First-principles data

compound, symmetry, case, measured, functional, result
beta-Cu2P2O7, C2/m, -, Cu2P2O7 (C2/c): density 4.15 g/cm³, r²SCAN, density 4.12 g/cm³; energy above competing phases -17 meV/atom; cohesive energy 4.94 eV/atom
Co6 Ge3 Ta1 Ti2, "Immm, No. 71", -, -, r²SCAN, density 9.39 g/cm³; energy above competing phases 35 meV/atom; cohesive energy 5.20 eV/atom; states at Fermi level 0.13 per eV per atom
fluorite-type cobalt disilicide, "Fm3̄m, No. 225", -, -, GGA-PBEsol, logarithmic mean energy of the phonons that couple 26.3 meV; London penetration depth without defects 36 nm; coherence length without defects 2398 nm; product of λ and the phonons' mean square energy 407 meV²
F6 Nb1 V1, "P1̄, No. 2", -, -, spin-polarised G0W0@HSE06, margin from the conduction edge up to the lowest empty d level by G0W0 from HSE06 0.00 eV
LiTa2Os5B2, P4/mbm, -, -, GGA-PBE, volume 12.8 Å³ per atom
rock-salt tin telluride, -, at 6 GPa, "SnTe (rock salt, Fm-3m) at ambient pressure: band gap 0.18 eV", r²SCAN+SOC, theoretical smallest direct gap 0.260 eV
Na4 O5 W1, "I4, No. 79", -, -, GGA-PBE, net moment 0.00 μB per atom
K1 O5 Sc1 V3, "Pm, No. 6", -, -, HSE, energy of formation -2.60 eV per atom
Ge1 Pt2 Sn1 Te2, "P1̄, No. 2", -, -, r²SCAN+rVV10, net moment 0.00 μB per atom
S2 Sn1 Sr1, "P4₁2₁2, No. 92", -, -, r²SCAN+rVV10, density 4.29 g/cm³; energy above competing phases 59 meV/atom; cohesive energy 4.34 eV/atom
Rb6W2MoO12, C2/m, -, -, "HSE06, on the structure from r²SCAN, of the electrons alone, at long wavelengths", refractive index in HSE06 1.583; birefringence in HSE06 0.015
Al1 Cd1 Cl4, "R3̄, No. 148", -, -, r²SCAN+D4, density 2.82 g/cm³; energy above competing phases 2 meV/atom
Al4 S1 Se3, "P3m1, No. 156", -, -, r²SCAN+D4, mean electron mass 0.74 electron masses
La2GdNi6, I41/amd, -, -, r²SCAN, density 9.13 g/cm³; energy above competing phases 22 meV/atom; cohesive energy 4.70 eV/atom; states at Fermi level 0.46 per eV per atom
C5 Mo3 V2, "P6₃/mmc, No. 194", -, -, GGA-PBE, density 7.62 g/cm³; energy above competing phases 34 meV/atom; cohesive energy 7.15 eV/atom; states at Fermi level 0.40 per eV per atom
kotulskite (palladium monotelluride), -, -, -, GGA-PBE, lowest optical phonon at the zone centre (negative if imaginary) 71.92 cm⁻¹